Simulation summary

crystal  symmetry  case  theory  remark  result  experimental value
CdZnTe2  P3m1  Te vacancy, site 1b at 1/3 2/3 0.85, in the growth that favours it most  r2SCAN+rVV10 with HSE06 band edges  further charges may be stable  defect formation energy of the +2 charge state for E_F at the valence band edge 0.54 eV; defect formation energy of the 0 charge state for E_F at the valence band edge 0.95 eV; defect formation energy of the -1 charge state for E_F at the valence band edge 2.67 eV; defect formation energy of the -2 charge state for E_F at the valence band edge 4.09 eV  -
Be₂SiC₂  P4̄m2  -  DFT (r2SCAN)  -  density 2.69 g/cc; atomisation energy per atom 5.50 eV atom⁻¹  -
In₂Pd₈S  P4/mmm  -  DFT (r2SCAN)  -  E_form -0.5 eV atom⁻¹  -
Al₂Ga₂Te₅Se  P1  -  DFT (r2SCAN)  -  mixing energy relative to GaAlTe₃ and GaAlSe₃ in the Cc structure 4.822 meV/atom  -
CuNi₂Si₄  R3̄m  -  DFT (r2SCAN)  -  r2SCAN λ⟨ω²⟩ with spin-orbit correction where applied 266 meV²; α²F-weighted log-average phonon energy from r2SCAN, including any correction for SOC 21.5 meV  -
BaCa4Se5  R-3m  wavelength: 355, thickness: 2000, diameter: 80, bias: 5, gap: HSE06, bands: semilocal  AMSET (on r2SCAN's bands)  -  electron mobility in the photodiode 23.7 cm²/(V s); μ_p in the photodiode 16.7 cm²/(V s)  -
Mg₃TeO₆  R3  Teᵢ  r2SCAN with HSE06 band edges  further charges may be stable  N_unpaired (q = +4) 0.00; N_unpaired (q = +3) 1; N_unpaired (q = +2) 0.00  -
AlTa6C3S6  C2/m  -  DFT (r2SCAN)  -  calculated band-gap energy (incl. SOC) 0.00 eV  -
PtSb(101̄0)/Fe(110) interface  -  -  r2SCAN+rVV10  -  separation work 2.65 J/m^2; closest atomic contact across the interface 2.51 Å; interfacial contact potential -0.332 eV  -
amorphous 40.8Al₂O₃–33.3ZrO₂–14.2K₂O–11.7B₂O₃ (mol%)  -  -  r2SCAN+rVV10  a learned potential made the glass  density 3.167 g/cc; Young's modulus of elasticity 79.585 GPa; avg. CN of cations 5.053; mean bond distance 2.128 Å; formation energy E_f -3.098 eV atom⁻¹  -
SnPb₂SeTe₂  P3m1  (112̄0) surface, t_film = 8.9 Å  hybrid DFT (HSE06)  -  calculated minimum direct band gap 1.511 eV  -
Al₂NiTi  P3m1  (112̄0) surface, t_film = 9.8 Å  BEEF-vdW  doubtful: it includes the strain energy of another functional's geometry  surface energy per unit area 1.5 J/m^2  -
ScPdZnF₇  C222₁  -  DFT (r2SCAN)  -  E_form -2.9 eV atom⁻¹  -
NaScS2  P-3m1  -  hybrid DFT (HSE06)  -  calculated energy band gap 2.7 eV  -
Fe₂Si  P3̄m1  -  DFT (r2SCAN)  doubtful: the cells may be in different spin or electronic states, so their differences needn't come from the stated change  lattice parameter a 3.905 Å; c-axis lattice parameter 4.825 Å  a = 3.978, c = 5.069 Å (single crystal, single-crystal X-ray diffraction)
crystalline Hf3Al on amorphous HfSiO4 with 2 O/nm² between them  -  -  r2SCAN with HSE06 band edges  a learned potential made the glass; doubtful  E_F − E_v at the interface 4.772 eV  -
In₂Zn₂La  I4/mmm  -  DFT (r2SCAN)  -  density of states at the Fermi level 0.29 per eV per atom  -
MnBaSb₂  I4/mmm  -  r2SCAN+rVV10  -  net spin moment 0.0 μB per atom  -
Zn₂Rb₃F₉  R3̄c  -  DFT (r2SCAN)  -  ⟨V_Bader⟩(Rb) 24.1 Å3; ⟨V_Bader⟩(Zn) 7.6 Å3; ⟨V_Bader⟩(F) 14.8 Å3  -
InP(100)/rhombohedral GeTe(112̄0) interface  -  -  r2SCAN+rVV10  -  separation work 0.950 J/m^2; closest atomic contact across the interface 2.35 Å; interfacial dipole energy -0.431 eV  -
Sn6S5Se  C2/m  on the lattice of Pb6S5Se  DFT (r2SCAN)  -  mean nearest-neighbour (NN) spacing 2.783 Å; average Sn-site bond length (6 nearest neighbors) 3.010 Å  -
Sr₇Ge₃  P6₃mc  -  DFT (r2SCAN)  -  bulk modulus 23 GPa  -
PtSi₃  P3̄m1  -  DFT (r2SCAN)  -  density 6.57 g/cc; energy above the lowest-energy combination of other phases 20 meV/atom; atomisation energy per atom 5.25 eV atom⁻¹; D(E_F) 0.16 per eV per atom  -
NbGaBa₂O₆  Fm3̄m  V_Nb  r2SCAN with HSE06 band edges  -  (0/2-) thermodynamic transition level above the valence band edge 1.86 eV; (0/2-) thermodynamic transition level below the conduction band edge 2.95 eV; (2-/5-) thermodynamic transition level above the valence band edge 1.86 eV; (2-/5-) thermodynamic transition level below the conduction band edge 2.95 eV  -
ZnNi₂Zr₂  Immm  -  DFT (r2SCAN)  -  rigidity modulus 52.2 GPa; Young's modulus of elasticity 140 GPa; Poisson's ratio (μ) 0.34; density 7.66 g/cc; bulk modulus of elasticity 147 GPa; elastic anisotropy (universal index) 0.32  -
Fe₂Rb₄S₅  P1̄  (001) surface, top layer S, then Rb, from the bulk band edges  hybrid DFT (HSE06)  -  surface ionisation energy 4.4 eV  -
La6Ru2Ag  C2/m  -  DFT (r2SCAN)  -  number of electrons in occupied 5d states per La atom 2.3; La 5d-band center vs. E_F (occupied states) -1.56 eV; number of electrons in occupied 4f states per La atom 0.2; La 4f-band center vs. E_F (occupied states) -1.52 eV; number of electrons in occupied 4d states per Ru atom 7.2; Ru 4d-band center vs. E_F (occupied states) -2.17 eV  -
Al₂ZnO₄ spinel  -  -1.5% biaxial strain parallel to (001)  PET-MAD-S 1.6 (machine-learned potential)  -  κ_l,avg (300 K) 28.39 W/(m·K); phonon thermal conductivity perpendicular to the c-axis at room temperature 29.21 W/(m·K); lattice thermal conductivity in the c direction at room temperature 26.75 W/(m·K); isotopically pure lattice thermal conductivity κ_pure at room temperature, averaged over x, y and z 29.30 W/(m·K)  unstrained Al2ZnO4 (Fd-3m): thermal conductivity = 27.3 W/(m K) (ceramic, 97.0% dense, xenon flash)
NiCrSi  Pnma  parallel spin alignment  DFT (PBEsol)  -  mean atomic volume 12 A^3/atom  -
CsNi2S3  P-3m1  -  DFT (r2SCAN)  -  n-type DOS effective mass 3.7 m_0; effective DOS N_c (T = 300 K) 1.8e+20 cm⁻³; ΔE to next CB 0.54 eV; m_h 17 m_0; valence band DOS mass 24 m_0; valence band effective density of states N_v at room temperature 3e+21 cm⁻³  -
β-NiMn  -  -  r2SCAN+DMFT at 600 K with a fixed double counting  -  proportion of states on the magnetic ions at the poorer edge of the DMFT band gap, defined as 0 if the gap is absent or set by a broad band 0.00 %  -
AgPd₂Ba₅  I4/mcm  -  DFT (r2SCAN)  -  wavelength at the reflectance minimum 420 nm; reflectance at the dip 36 %  -